r²SCAN+U run on KBaNpO4 (I4mm, #107) finished: max. atomic-sphere spin moment m_s = 1.74 μ_B
r²SCAN run on CoRh6Zn (C2/m, #12) finished: max. atomic-sphere spin moment m_s = 2.19 μ_B
r²SCAN+U run on CaMn(SO4)2 (C2/m, #12) finished: max. atomic-sphere spin moment m_s = 4.24 μ_B
r²SCAN+U run on YW2MoO8 (P2/c) finished: max. atomic-sphere spin moment m_s = 1.70 μ_B, min E(other magnetic orders) − min E(altermagnetic orders) = -9.3 meV per magnetic atom
r²SCAN+U run on PuBO3 (P21/m) finished: max. atomic-sphere spin moment m_s = 4.45 μ_B
r²SCAN run on Ba4Ru3NbO12 (R-3m, #166) finished: max. atomic-sphere spin moment m_s = 0.86 μ_B
r²SCAN+U+rVV10 run on LiMnH4P4O14 (P-1, #2) finished: max. atomic-sphere spin moment m_s = 3.31 μ_B
r²SCAN+U run on CsMn2V2O7Cl (Pma2, #28) finished: max. atomic-sphere spin moment m_s = 4.14 μ_B, min E(other magnetic orders) − min E(altermagnetic orders) = -6.0 meV per magnetic atom
r²SCAN+rVV10 run on BiRuO5 (P1, #1) finished: max. atomic-sphere spin moment m_s = 0.43 μ_B
r²SCAN+U run on Mg2FeAsO6 (R3, #146) finished: max. atomic-sphere spin moment m_s = 3.93 μ_B
r²SCAN+U run on MnZrNbO6 (P42nm) finished: max. atomic-sphere spin moment m_s = 3.39 μ_B, min E(other magnetic orders) − min E(altermagnetic orders) = -11 meV per magnetic atom
r²SCAN+rVV10 run on Ba2GdAg5Se6 (C2/m, #12) finished: max. atomic-sphere spin moment m_s = 6.98 μ_B
r²SCAN+rVV10 run on Tl2SrNpSe4 (P2/m, #10) finished: max. atomic-sphere spin moment m_s = 3.09 μ_B
r²SCAN run on Y2MnCu3Ga4 (P-4m2, #115) finished: max. atomic-sphere spin moment m_s = 3.69 μ_B
r²SCAN+rVV10 run on LaMnInS3 (P21/m) finished: max. atomic-sphere spin moment m_s = 4.02 μ_B
r²SCAN+U run on CaMg14MnO16 (Pmmm, #47) finished: max. atomic-sphere spin moment m_s = 4.10 μ_B
r²SCAN run on VMn2Ni9 (P4/mmm, #123) finished: max. atomic-sphere spin moment m_s = 3.64 μ_B
r²SCAN run on Y3Cr8Al28 (C2/m) finished: max. atomic-sphere spin moment m_s = 2.75 μ_B
r²SCAN+rVV10 run on ordered Na1.5Li0.5NpSe3 (C2/m, #12) finished: max. atomic-sphere spin moment m_s = 3.04 μ_B
r²SCAN run on MnAl2Se3S (P1, #1) finished: max. atomic-sphere spin moment m_s = 4.24 μ_B
r²SCAN+U run on Bi2NiO6 (Pnnm) finished: max. atomic-sphere spin moment m_s = 1.64 μ_B, min E(other magnetic orders) − min E(altermagnetic orders) = -5.3 meV per magnetic atom
r²SCAN run on LaFe2Al10 (Cmcm, #63) finished: max. atomic-sphere spin moment m_s = 1.30 μ_B, avg. spin splitting (VBM − 1 eV to VBM) = 0.040 eV, avg. spin splitting (CBM to CBM + 1 eV) = 0.046 eV, largest transport spin polarization = 18 %, min E(other magnetic orders) − min E(altermagnetic orders) = -18 meV per magnetic atom
r²SCAN run on TiAu (P4/mmm) finished: max. atomic-sphere spin moment m_s = 0.80 μ_B [observed: TiAu (orthorhombic Pmma): ordered moment 0.15 μB (for Ti, neutron diffraction)]
r²SCAN+rVV10 run on Sr2PaS4 (Pbam) finished: max. atomic-sphere spin moment m_s = 0.92 μ_B